DFT-PBEsol gives Lu2Au3 (space group I4/mmm) an ω_log of 7.7 meV and an electron–phonon coupling constant times mean square phonon energy of 30 meV². Experimentally, MoSe2 (R3m) has an optical gap of 1.54 eV (nanostructure, 1 layer, photoluminescence). GW (G0W0@PBE) gives molybdenum diselenide (MoSe2) (space group R3m, rhombohedral) (lattice fixed to that of MoS2) a calculated Eg of 0.80 eV. r²SCAN+rVV10 predicts that ScZr2Cl7 (space group P312, trigonal) has a net magnetization of 0.00 μB/atom. r²SCAN+U gives LiMo2O4 (space group P4122, tetragonal) a calculated Eg of 1.39 eV. DFT (r2SCAN) gives Tl2Ba2CaPd2O8 (space group I4/mmm, tetragonal) a density of 7.51 g/cm3, an E_hull (compound itself excluded from the hull) of 85 meV atom⁻¹, an energy of cohesion of 4.36 eV/atom and an electronic DOS g(EF) of 0.19 per eV per atom. DFT (r2SCAN) gives Ba2LaAlO5 (space group Fmmm, orthorhombic) a calculated Eg of 3.36 eV. revPBE predicts that CsCl-type MgPd has a calculated Eg of 0.00 eV. DFT (r2SCAN) predicts that potassium aluminate (KAlO2) (space group P212121, orthorhombic) has a density of 2.85 g/cm3 and an energy of cohesion of 5.34 eV/atom. DFT (r2SCAN) predicts that In2Sn7 (space group R-3m, rhombohedral) has a density of 7.19 g/cm3, an E_hull (compound itself excluded from the hull) of 93 meV atom⁻¹, an energy of cohesion of 2.98 eV/atom and an electronic DOS g(EF) of 0.51 per eV per atom. DFT-PBEsol gives YGa2 (space group P6/mmm) (-0.75% biaxial strain in the (11-20) plane) a lowest optical-branch frequency at the BZ center (negative for an imaginary mode) of 37.42 1/cm. In the lab, Na3Bi (P63/mmc) shows a density of 3.7 g/cm³ (X-ray density). r²SCAN+rVV10 predicts that hexagonal sodium bismuthide (space group P63/mmc, hexagonal) has a density of 3.81 g/cm3, an E_hull (compound itself excluded from the hull) of -127 meV atom⁻¹ and an energy of cohesion of 1.98 eV/atom. PET-OMat-S (machine-learned potential) predicts that NaLi2Sb (space group Fm-3m, cubic) has an average κL at room temperature of 3.375 W m⁻¹ K⁻¹ and a lattice thermal conductivity (κxx + κyy + κzz)/3 at room temperature with one isotope per element of 3.451 W m⁻¹ K⁻¹. DFT (r2SCAN) gives Pa2Co (space group I4/mcm, tetragonal) an average volume per atom of 19.8 Å³/atom. DFT (r2SCAN) gives Zr3C2N (space group P-3m1, trigonal) a calculated Eg of 0.00 eV. PBE+D3(BJ) gives a sheet of HfSe2 (space group P63/mmc) (3 layers) an energy of cleavage of 0.43 J/m^2. When unstrained LaH2 (Fm-3m) is measured, the resistivity is 30 μΩ cm (295 K). DFT (r2SCAN) gives fluorite-type LaH2 (space group Fm-3m) (+0.5% biaxial strain in the (001) plane) a lowest optical-branch frequency at the BZ center (negative for an imaginary mode) of 803.3 1/cm, an e-ph resistivity at room temperature (I ∥ ab) of 22.11 uOhm cm, a phonon-induced electrical resistivity in the c direction at room temperature of 21.46 uOhm cm, a λ of 0.260 and an electron mean free path λ (300 K) of 8.059 nm. DFT-PBEsol predicts that beta-lithium aluminide has an average volume per atom of 15.8 Å³/atom. In experiments on UO3 (monoclinic), the density is 8.25 g/cm³. r²SCAN+D4 predicts that uranium(VI) oxide (UO3) (space group Immm, orthorhombic) has a density of 9.01 g/cm3. DFT-PBE gives lanthanum dioxymonocyanamide (La2O2(CN2)) (space group P-3m1, trigonal) a density of 4.94 g/cm3, an E_hull (compound itself excluded from the hull) of -81 meV atom⁻¹ and an energy of cohesion of 6.85 eV/atom. PBE+D2 predicts that ordered Si0.5Ge0.5 (space group P63/mmc, hexagonal) has a mean carrier speed at the Fermi energy of 11.77 10⁵ m/s. DFT (r2SCAN) gives tellurium dioxide (TeO2) (space group P21/c, monoclinic) a conduction-band effective mass of 0.69 m_e. DFT (r2SCAN) gives Hf9Re4Fe (space group P63/mmc, hexagonal) a density of 15.00 g/cm3, an E_hull (compound itself excluded from the hull) of -26 meV atom⁻¹, an energy of cohesion of 6.86 eV/atom and an electronic DOS g(EF) of 0.70 per eV per atom. SevenNet-l3i5 (machine-learned potential) gives ZrTa3Si8 (space group Cm, monoclinic) an incompressibility of 170 GPa. DFT (r2SCAN) predicts that LaAuAs2 (space group Fmm2) has a net magnetization of 0.00 μB/atom. r²SCAN+rVV10 gives shandite-type Ni3Sn2S2 (space group R-3m, rhombohedral) an E_f of -0.42 eV/atom. DFT (r2SCAN) predicts that Ca2Fe3O8 (space group C2/m, monoclinic) has a maximum local moment m_max of 3.02 μ_B, a μ_0M_s of 0.00 T and an energy change from FM to the most stable non-FM ordering of -117 meV per magnetic atom. PBEsol+DMFT at 600 K with a fixed double counting, paramagnetic gives FeNiP (space group Pnma, orthorhombic) (double counting: fixed, kelvin: 600) a calculated paramagnetic-phase band gap from dynamical mean-field theory of 0.0 eV, a mass renormalisation factor within DMFT of 2.6, a Sommerfeld parameter γ per f.u. in dynamical mean-field theory (DMFT) of 32.3 mJ/(mol K²), a largest long-lived local moment along one axis in paramagnetic DMFT of 1.1 μ_B and a highest DMFT-calculated instantaneous local moment along the quantization axis of 2.00 μ_B. In the lab, HgF2 (Fm-3m) shows a volume of 14.17 Å³/atom (diffraction). DFT-PBEsol predicts that mercury(II) fluoride (HgF2) (space group Fm-3m, cubic) has an average volume per atom of 14.2 Å³/atom. rev-vdW-DF2 predicts that a 2D sheet of CuSnS2 (space group P4mm, tetragonal) (3-layer) (remark: doubtful) has an energy of cleavage of 0.65 J/m^2. DFT-PBE gives a neutral Ta vacancy in TaW (space group Cmmm) (32-atom cell, W-rich) a formation enthalpy of 3.46 eV. DFT-PBE predicts that YZnB4 (space group Cmmm, orthorhombic) has an E_f of -0.34 eV/atom. DFT-PBE predicts that TmB3O6 (space group R3, rhombohedral) has an average volume per atom of 8.1 Å³/atom.